{"compound": "cubic Ta6PtAl", "space_group": "Pm-3, No. 200", "system": "using the V6PtAl cell parameters", "method": "HSE06", "calculated band gap [eV]": 0.0}
{"compound": "orthorhombic Pd6NiAl2", "space_group": "Fmmm, No. 69", "system": "(010)-oriented surface, 10.3 Å thick", "method": "SOGGA", "calculated band gap [eV]": 0.0}
{"compound": "Sr3NiIrO6", "space_group": "R-3c", "method": "HSE06", "calculated band gap [eV]": 1.4}
{"compound": "orthorhombic NaMnFeO5", "space_group": "Cmc21, No. 36", "method": "HSE06", "calculated band gap [eV]": 1.6}
{"compound": "tetragonal BeIn2SiN4", "space_group": "I-42m, No. 121", "method": "HSE06", "calculated band gap [eV]": 2.5}
{"compound": "HfGeSeTe3", "space_group": "Cmc21", "method": "HSE06+D3(BJ)", "calculated band gap [eV]": 1.0}
{"compound": "ScSbSe", "space_group": "I4/mmm", "method": "HSE12s", "calculated band gap [eV]": 0.0}
{"compound": "Cd4SSe3", "space_group": "P-43m", "method": "HSE06", "calculated band gap [eV]": 1.6}
{"compound": "K2PdTe2", "space_group": "Immm", "system": "(100) surface, 6.0 Å film", "method": "PBEsol", "calculated band gap [eV]": 0.0}
{"compound": "monoclinic Fe3Pd2Ni", "space_group": "C2/m, No. 12", "system": "pressure: 9 GPa", "method": "HSE06", "calculated band gap [eV]": 0.0}
{"compound": "rhombohedral SrCa6", "space_group": "R-3, No. 148", "method": "r2SCAN", "calculated band gap [eV]": 0.0}
{"compound": "C14H14MnN4O4", "space_group": "Iba2", "method": "HSE06", "calculated band gap [eV]": 3.6}
{"compound": "tetragonal Zr3GeO8", "space_group": "I-42m, No. 121", "method": "an optimally tuned hybrid with spin-orbit coupling", "calculated band gap [eV]": 6.2}
{"compound": "trigonal TaMoSi2C4", "space_group": "P3m1, No. 156", "system": "(11-20)-oriented surface, 7.8 Å thick", "method": "TM", "calculated band gap [eV]": 0.0}
{"compound": "C8H13NO3", "space_group": "P-1", "method": "HSE06", "calculated band gap [eV]": 5.5}
{"compound": "Nd3Cu4Ge4", "space_group": "Immm", "method": "r2SCAN", "remark": "4f levels left out", "calculated band gap [eV]": 0.0}
{"compound": "triclinic CsYSe3O8", "space_group": "P-1, No. 2", "method": "HSE06", "calculated band gap [eV]": 5.2}
{"compound": "orthorhombic PrLuSe3", "space_group": "Cmcm, No. 63", "system": "cell and ions relaxed in r2SCAN+rVV10", "observed": "band gap = 1.56 eV (powder, diffuse reflectance)", "method": "LC-ωPBE", "remark": "4f levels left out", "calculated band gap [eV]": 5.5}
{"compound": "orthorhombic Au2SnBi", "space_group": "Pmmn, No. 59", "system": "(100)-oriented surface, 4.4 Å thick", "method": "HISS+SOC", "calculated band gap [eV]": 0.0}
{"compound": "hexagonal RaSrMn2O6", "space_group": "P63/mmc, No. 194", "method": "HSE06", "calculated band gap [eV]": 3.5}
{"compound": "orthorhombic NaInBr4", "space_group": "P212121, No. 19", "method": "HSE06", "calculated band gap [eV]": 3.9}
{"compound": "orthorhombic CsIrTaO6", "space_group": "Imma, No. 74", "method": "HSE06", "calculated band gap [eV]": 1.4}
{"compound": "YPu2I6", "space_group": "C2/m", "method": "r²SCAN+rVV10", "calculated band gap [eV]": 0.0}
{"compound": "monoclinic La2Sc4Bi2S", "space_group": "Cm, No. 8", "method": "HSE12s", "calculated band gap [eV]": 0.0}